Simulation summary

| Formula | Space group | System | Theory | Remark | Result | observed |
|---|---|---|---|---|---|---|
| ordered BaIn<sub>2.5</sub>Ga<sub>1.5</sub> | P-4m2, No. 115 | - | r2SCAN meta-GGA | - | n(Ga 4s) per atom summed over filled states 1.2; centre of gravity of the occupied Ga 4s states with respect to the Fermi energy -6.34 eV; n(Ga 4p) per atom summed over filled states 2.3; centre of gravity of the occupied Ga 4p states with respect to the Fermi energy -3.01 eV | - |
| C10H12N2O11S2U | P-1 | - | r2SCAN+rVV10 | - | V/N 10.5 Å3/atom | - |
| LiGe | I41/a | electrons | HSE06 + spin-orbit coupling | - | S (300 K, doping 1e+18 cm⁻³) -6 μV K⁻¹; S (300 K, doping 1e+19 cm⁻³) -8 μV K⁻¹; S (300 K, doping 1e+20 cm⁻³) -23 μV K⁻¹; S (300 K, doping 1e+21 cm⁻³) -46 μV K⁻¹ | - |
| Al6 Sc1 Ti1 | P-6m2, No. 187 | - | HSE06 hybrid DFT | - | formation energy from the elements -0.38 eV per atom | - |
| silver hydrogen difluoride | P-6m2, No. 187 | - | r2SCAN meta-GGA | - | ρ<sub>calc</sub> 4.66 g/cm^3; energy above the lowest-energy combination of other phases 44 meV/atom; cohesive energy 3.13 eV per atom | - |
| α-ruthenocene (C<sub>10</sub>H<sub>10</sub>Ru) | - | [100]–[001] shear strain: +3% | r2SCAN+D3(BJ) | - | CBM effective mass 1.36 m_e | - |
| Pt2 Sc3 Zn1 | P-3m1, No. 164 | - | r2SCAN meta-GGA | - | spectral extent of optical hyperbolicity 0.00 eV; average interband ε₂ between 800 and 2500 nm 30 | - |
| CrB-type YGe | - | - | r2SCAN meta-GGA | - | formation energy from the elements -0.98 eV per atom | - |
| Na1 Rb1 S1 | P4<sub>2</sub>/mmc, No. 131 | - | PBEsol+D3 | - | V/N 30.6 Å3/atom | Na1 Rb1 S1 (P4/nmm): volume 27.78 Å³/atom (diffraction) |
| Al7 Pd4 Sr3 | C2/m, No. 12 | - | r2SCAN meta-GGA | - | Sr-4d N(E<sub>F</sub>) per eV per Sr atom 0.48; Pd-4d N(E<sub>F</sub>) per eV per Pd atom 0.18; Al-3p N(E<sub>F</sub>) per eV per Al atom 0.40 | - |
| Mg4Sb5As3 | P1 | - | r2SCAN meta-GGA | - | CBM effective mass 0.46 m_e | - |
| O1 Sc1 Ti1 | P4/nmm, No. 129 | - | GGA-PBEsol | - | bulk modulus B 158 GPa | - |
| Y3ScO6 | R-3 | +0.75% biaxial strain in the (10-10) plane | TASK | - | theoretical energy gap 6.21 eV | - |
| Ge3 Mn3 O15 Sr4 | P6<sub>3</sub>/m, No. 176 | (0001) facet, Sr<sub>4</sub>Ge<sub>3</sub>O<sub>9</sub> termination above Mn<sub>3</sub>O<sub>6</sub> | r2SCAN meta-GGA | - | electron work function 4.71 eV | - |
| Cu3 Sr2 Zn5 | P-4m2, No. 115 | - | r2SCAN meta-GGA | - | abs. cross section per particle volume (small sphere in water, 400–700 nm) 23 μm²/μm³; abs. cross section per particle volume (small sphere in water, 700–1350 nm) 3.0 μm²/μm³ | - |
| InAl2P2Sb | I-4m2 | - | r2SCAN meta-GGA | - | direction-averaged hole mass m<sub>h</sub> (harmonic mean) 0.243 m_e | - |
| C2 Ga2 Hf1 V3 | P3m1, No. 156 | - | GGA-PBEsol | without LO-TO splitting | highest-frequency Γ mode without LO–TO splitting 691 1/cm | - |
| C<sub>19</sub>H<sub>14</sub>BrNO<sub>5</sub> | P2<sub>1</sub>, No. 4 | - | r2SCAN+rVV10 | - | n(N 2p) per atom summed over filled states 1.9; occupied N 2p band centre relative to the VBM -7.96 eV; n(Br 4p) per atom summed over filled states 5.0; occupied Br 4p band centre relative to the VBM -2.03 eV | - |
| C<sub>32</sub>H<sub>30</sub>O<sub>8</sub>S<sub>2</sub> | P-1, No. 2 | - | HSE06 hybrid DFT | - | theoretical energy gap 1.15 eV | - |
| AgCu3In4Te8 | P1 | (-211) surface, ending in 2 Te over AgCu3In4Te4, from the bulk band edges | r2SCAN+rVV10 | - | surface ionisation energy 4.86 eV | - |
| Ba1 O9 Si4 | P-6c2, No. 188 | - | r2SCAN meta-GGA | - | V/N 12.3 Å3/atom | - |
| Al1 Ga1 Pt1 Ru1 | Pmmm, No. 47 | - | r2SCAN meta-GGA | - | principal EFG component V<sub>zz</sub> at the Ru site 2.70 ×10²¹ V/m²; abs(C<sub>Q</sub>) for Ru 30.0 MHz; highest-frequency Ru NQR line 8.98 MHz; principal EFG component V<sub>zz</sub> at the Ga site 3.35 ×10²¹ V/m²; EFG asymmetry parameter η at the Ga site 0.91 | - |
| Ca1 O2 Sc1 | Fd-3m, No. 227 | - | r2SCAN meta-GGA | - | lowest plasma energy ħω_p over all polarisations 4.56 eV; E<sub>p</sub>,mid/E<sub>p</sub>,max of the three principal plasma energies 1; solar absorptance α<sub>s</sub> (flat surface) 26 %; light transmittance τ<sub>v</sub> of a layer of thickness 10 nm under daylight illumination 89 %; plasmonic quality factor −ε<sub>1</sub>/ε<sub>2</sub> at 633 nm 4.10; reflectance R at λ = 633 nm 83 % | - |
| Pt1 Te4 V1 | C2/m, No. 12 | - | r2SCAN+rVV10 | - | plasma frequency 2.52 eV; root-mean-square Fermi velocity 4.11 ×10⁵ m/s; ρ<sub>0</sub> × λ 34.4 ×10⁻¹⁶ Ω m²; lowest free-carrier plasma energy 1.98 eV; maximum plasma energy ħω_p 2.96 eV; resistivity–mean free path product along the best axis 25.1 ×10⁻¹⁶ Ω m² | - |